CsB3S5 (space group P1) / PBEsol / static permittivity 6.1
RbO₂Cl (space group Cmcm, No. 63), +1% biaxial strain in the (001) plane / r2SCAN+D4 / static permittivity 5.5
KGaSnS₄ (space group I4̄, No. 82), +0.75% biaxial strain in the (001) plane / r2SCAN / static permittivity 7.5
thortveitite (Sc2Si2O7) (space group C2/m), -2.4% biaxial strain in the (001) plane / r2SCAN / static permittivity 9.6
KLuTe₂ (space group R3̄m, No. 166) / PBEsol / static permittivity 13.4
Cs2Te (space group Pnma) / PBEsol / static permittivity 9.3
lime (CaO) / PBEsol / static permittivity 15.7 [observed: static permittivity = 11.8 (283 K, dielectric measurement at 2 MHz)]
LaNb₇O₁₉ (space group P321, No. 150) / r2SCAN / static permittivity 72.6
AgIn₅Se₄S₄ (space group P4̄2m, No. 111) / r2SCAN and r2SCAN+rVV10 / static permittivity 10.5
PbUO4 (space group Pbcm) / r2SCAN / static permittivity 34.4
Na₂CdCl₄ (space group Cmmm, No. 65) / PBEsol / static permittivity 5.8
Li₂HgBr₄ (space group I4̄2m, No. 121), at 0.5 GPa / PBEsol / static permittivity 6.7